Simulation summary

crystal  space group  case  method  result  measured
Ru2Co  C2/c  -  LDA  calculated E_gap 0.00 eV  -
zinc-blende ZnS  F-43m  -1% uniaxial strain along [111]  PBEsol  cell volume per atom 19.1 Å3/atom  unstrained ZnS (F-43m): volume 19.09 Å³/atom (diffraction)
Zn₂Fe₂NaAs₃  P2/c  -  r2SCAN  cell volume per atom 19.0 Å3/atom  -
AlB2-type lutetium diboride  -  -  PET-MAD-S 1.6 (machine-learned potential)  lowest optical-branch frequency at the BZ center (negative for an imaginary mode) 335.0 cm⁻¹  -
TaZrN₂  P-6m2  -  PET-OMat-S (machine-learned potential)  lowest optical-branch frequency at the BZ center (negative for an imaginary mode) 142.9 cm⁻¹  -
Be₂NaRbAs₂  P-3m1  -  r2SCAN  D_calc 3.56 g/cm^3; formation energy ΔEcp relative to the most competing phases 37 meV atom⁻¹; crystal binding energy relative to isolated atoms 3.03 eV/atom  -
rubidium triiodide  Pnma  -  r2SCAN+rVV10  E_f -0.91 eV/atom  formation enthalpy -82.8 kcal/mol (298 K)
Co₃ScB₂  P6/mmm  ion: B, by: vacancy  the learned potential PET-OMat (on structures that it relaxed and DFT didn't)  activation energy for B vacancy hopping (machine-learned force field) 1.81 eV; activation energy for boron migration in all three dimensions by the vacancy mechanism, from a machine-learned interatomic potential 3.80 eV  -
Mg3SiS4Br2  P21  species: SiBr4  r2SCAN  energy to give off solid SiBr4 1.58 eV per formula unit of SiBr₄; mass of SiBr₄ liberated in step 1 per unit mass of starting material 44.7 %  -
CsAuI2Cl  C2/m  -  PBE  D_calc 4.96 g/cm^3; formation energy ΔEcp relative to the most competing phases -5 meV atom⁻¹; crystal binding energy relative to isolated atoms 2.42 eV/atom  -
LaCuGa4Ge2  P4/mmm  -  PBEsol  magnetization M 0.00 μB per atom  -
MgPdBr6  C2  -  r2SCAN+rVV10  calculated E_gap 0.99 eV  -